DFT results

Task: estimate the r2SCAN result for the Sr-Ir-Pd-Ga compound Sr2Ir3PdGa4 (P-4m2).
Answer: average volume per atom 19.1 Å^3/atom

Q: What does r2SCAN give for InNb3O6 (indium niobium oxide) (P21/c)?
A: The average volume per atom is 13.6 Å^3/atom.

Q: What does HSE06 give for ZrNb2 (Cmcm)?
A: The average volume per atom is 19.5 Å^3/atom.

Q: What does r2SCAN give for Ti2MoSi2 (titanium molybdenum silicide) (P4/mbm)?
A: The average volume per atom is 14.7 Å^3/atom.

Q: What does PBEsol give for ordered CsZnAs0.5P0.5 (P-3m1) (m/n superlattice, m = 2, n = 2)?
A: The average volume per atom is 28.7 Å^3/atom.

Q: What does r2SCAN give for the Mo-Co compound Mo8Co (I4/mmm)?
A: The average volume per atom is 15.2 Å^3/atom.

Task: estimate the r2SCAN result for the Mg-Hf-In compound Mg3HfIn4 (I4/mmm).
Answer: average volume per atom 21.9 Å^3/atom

Q: What does PET-MAD-S 1.6 (machine-learned potential) give for Sc4N2Te3 (Pnma) ([100] axis strained uniaxially by +1.5%)?
A: The average volume per atom is 22.9 Å^3/atom.

Task: estimate the r2SCAN result for the Mg-In-Sn compound MgIn2Sn (P4mm).
Answer: average volume per atom 25.0 Å^3/atom

Task: estimate the r2SCAN result for Y2RhPtAl4 (Amm2).
Answer: average volume per atom 19.0 Å^3/atom

Task: estimate the r2SCAN result for Ca2Pt4CuGe3 (P-4m2).
Answer: average volume per atom 18.3 Å^3/atom

Q: What does revTPSS give for ordered CdBeS1.5Se0.5 (Amm2) (at 5 GPa)?
A: The average volume per atom is 18.9 Å^3/atom.

Task: estimate the LDA result for Mg2Sc6O (magnesium scandium oxide) (Fm-3m).
Answer: average volume per atom 19.5 Å^3/atom

Task: estimate the r2SCAN+rVV10 result for C48H26S2 (C2).
Answer: average volume per atom 11.0 Å^3/atom

Q: What does r2SCAN give for FrPH4 (Cmcm)?
A: The average volume per atom is 22.9 Å^3/atom.

Task: estimate the r2SCAN result for Tl2WO6 (P2/c).
Answer: average volume per atom 13.4 Å^3/atom

Task: estimate the r2SCAN result for CaHgPH (R-3m).
Answer: average volume per atom 18.8 Å^3/atom

Q: What does PBEsol give for the Ni-Sn compound Ni5Sn (Cmmm)?
A: The average volume per atom is 11.7 Å^3/atom.

Q: What does PBEsol give for Mg3Cd2ZnSe6 (P3m1)?
A: The average volume per atom is 26.2 Å^3/atom.

Task: estimate the r2SCAN result for VNiSi (P63/mmc).
Answer: average volume per atom 11.8 Å^3/atom

Q: What does GFN1-xTB (tight binding) give for InGa3As3Bi (R3m)?
A: The average volume per atom is 27.4 Å^3/atom.

Task: estimate the r2SCAN result for SmScSi (I4/mmm).
Answer: average volume per atom 23.8 Å^3/atom
As measured, it has a volume of 23.48 Å³/atom (diffraction).

Task: estimate the PBEsol result for TlSO2F (P21/m).
Answer: average volume per atom 18.7 Å^3/atom

Q: What does r2SCAN give for VWCN (P3m1)?
A: The average volume per atom is 9.7 Å^3/atom.